Simulation summary

Formula  Symmetry  Case  Theory  Remark  Result  experiment
CaSbO4  P-1, triclinic  F at the O position (site 2 of 4), 1 of 16 replaced  HSE06  -  calculated widest gap near the Fermi level 1.592 eV; calculated gap between filled and empty levels 1.357 eV; net spin moment of the cell 1 μB; largest spin moment on one atom 0.179 μB  -
SnMoO4F2  P-1  (100) surface  band alignment in G0W0 (on r2SCAN's bands)  -  surface ionisation energy by G0W0 10.58 eV; surface electron affinity by G0W0 at the most stable face 5.60 eV  -
Ni3MnO6  R3, rhombohedral  -  r2SCAN+U  -  net magnetic moment 0.10 μB per atom  -
Hf4Zr2In3C3  C2/c, monoclinic  -  r2SCAN  -  states at Fermi level with spin-orbit coupling 0.24 per eV per atom  -
Li2InO2F  P-3m1, trigonal  -  PET-OMAD-S (machine-learned potential)  -  lowest optical phonon at the zone centre (negative if imaginary) 105.5 cm⁻¹  -
kotulskite (palladium monotelluride)  -  uniaxially strained by +2.4% along [1-100]  PET-OMat-S (machine-learned potential)  -  lowest optical phonon at the zone centre (negative if imaginary) 58.04 cm⁻¹  -
PdAuBi  Cmcm  -  r2SCAN  -  colour CIELAB (L*) 85; colour CIELAB (a*) -2; colour CIELAB (b*) 3; colour CIELAB (C*) 3  -
trirutile zinc tantalate  -  -  HSE06  -  formation energy -2.64 eV per atom  -
huntite-type gadolinium chromium borate  -  -  HSE06 with independent particles  -  Abbe number on HSE06's bands 42.1; electronic permittivity by independent particles on HSE06's bands 3.50; absorption coefficient at 193 nm on HSE06's bands 15.43 per μm  -
CaLaCoFeO6  Pc, monoclinic  -  r2SCAN+U shifted to the HSE06 gap  -  refractive index at 589 nm (at 22° from a) 2.63; refractive index at 589 nm (along b) 2.69; refractive index at 589 nm (at 57° from c) 2.71  -
KTbS2  R-3m, rhombohedral  electron transport  HSE06  -  Seebeck coefficient at 900 K (doping 1e+18 per cm³) -677 μV/K; Seebeck coefficient at 900 K (doping 1e+19 per cm³) -479 μV/K; Seebeck coefficient at 900 K (doping 1e+20 per cm³) -284 μV/K; Seebeck coefficient at 900 K (doping 1e+21 per cm³) -116 μV/K  -
Sn2Se3S  P-1  -  r2SCAN+rVV10  -  volume 26.0 Å³ per atom  -
In6AlSb7  R3m, rhombohedral  +1.5% uniaxial deformation along [1-100], cell otherwise fixed  SevenNet-0 (machine-learned potential)  -  energy relative to the unstrained cell 1.445 meV/atom; uniaxial stress, positive in tension 0.861 GPa  -
FeCo6Ni  Amm2  -  r2SCAN  -  magnetisation 1.90 T; spin polarisation at Fermi level -69 %  -
CuSiO3  Pmc21  -  r2SCAN+U  -  calculated least direct gap 2.49 eV  CuSiO3 (dehydrated dioptase, R-3): band gap = 3.52 eV (powder, 300 K, UV-VIS reflectance)
1L MoTe2 on a W(100) electrode  -  -  r2SCAN+rVV10  the sheet didn't stay whole  unrelaxed work of separation 2.210 J/m²; spacing 2.396 Å; work function of the contact 4.208 eV; change of vacuum level on adding the sheet 0.089 eV  -
Sr3Hf on amorphous HfO2  -  -  r2SCAN  a learned potential made the glass; this method failed a lab check: effective work function on HfO₂  effective work function 3.20 eV  -
Fe2MoO4  C2/m  at 300 K  r2SCAN+U  -  lattice thermal conductivity within one 100 nm grain (a) 9.3 W/(m K); lattice thermal conductivity within one 100 nm grain (b) 9.4 W/(m K); lattice thermal conductivity within one 100 nm grain (c) 10 W/(m K)  -
InGa3S4  P3m1, trigonal  -  r2SCAN+rVV10  -  shear modulus 21 GPa; Young's modulus 53 GPa  -
epsilon-silver vanadium oxide  -  N at the O position, 4i, frac. coords. 0.32 0 0.36, atomic μ fixed by the host's decomposition phases  r2SCAN with HSE06 band edges  further charges may be stable  formation energy with Fermi level in mid gap 3.84 eV  -
Ge2SbAs3  Pbam  -  r2SCAN+rVV10 with the gap of HSE06, with independent particles  -  film's extinction coefficient k at 365 nm 2.51; film's refractive index n at 365 nm 4.01  -
NiAs-type aluminium arsenide  -  uniaxially strained by +2% along [0001]  BEEF-vdW  -  density of states within about 0.2 eV of the Fermi level 0.236 states/eV per atom; mean Fermi velocity 6.032 10⁵ m/s; uniaxial stress, positive in tension 1.799 GPa  -
Li3MnAmN3  R-3, rhombohedral  -  r2SCAN  -  net magnetic moment 0.00 μB per atom  -
Na3Dy4CuPd24O32  Imm2  -  r2SCAN  -  formation energy -1.23 eV per atom  -
CaTa4N6  Cmcm  -  r2SCAN  -  width of hyperbolic range 0.00 eV; mean interband ε2 from 800 to 2500 nm 18  -
Cu4Ag3Au2  C2/m, monoclinic  -  r2SCAN  -  reflectance (450 nm) 55 %; reflectance (550 nm) 68 %; reflectance (633 nm) 80 %; reflectance (650 nm) 83 %  -
La2Ni2Pt5In  P4/mbm, tetragonal  -  r2SCAN  -  quadrupole coupling size (Ni) 13.9 MHz; highest NQR line (Ni) 7.80 MHz; field gradient Vzz (In) -3.19 ×10²¹ V/m²; field gradient's asymmetry (In) 0.00; quadrupole coupling size (In) 59.6 MHz; highest NQR line (In) 9.94 MHz  -
V6Mo  P-1  -  PBEsol+DMFT  -  largest lasting moment of a d shell in the paramagnet 0.316 μB; largest instantaneous moment of a d shell 1.909 μB; mass enhancement of the quasiparticles 1.319  -
Ag2NiCrF7 weberite  -  temperature: 300 K  r2SCAN+U  -  lattice thermal conductivity (a) 1.3 W/(m K); lattice thermal conductivity (b) 1.3 W/(m K); lattice thermal conductivity (c) 1.2 W/(m K)  -
NbSnSb  Fddd  -  r2SCAN  -  field gradient Vzz (Nb) -7.61 ×10²¹ V/m²; field gradient's asymmetry (Nb) 0.65; quadrupole coupling size (Nb) 58.9 MHz; highest NQR line (Nb) 9.47 MHz; field gradient Vzz (Sn) -24.3 ×10²¹ V/m²; field gradient's asymmetry (Sn) 0.36  -
NaH2AsO4·H2O  P21/m  -  HSE06  -  electronic permittivity 2.34; refractive index 1.53; birefringence 0.033; reflectance below the gap 0.044; electronic polarisability 8.13 Å³ per formula unit  NaH2AsO4(H2O) (phase not stated): refractive index = 1.538
(103) uranium oxide selenide surface  P4/nmm, tetragonal  terminated by Se over U  r2SCAN  -  moment within spheres of topmost atoms (U) 1.56 μB  -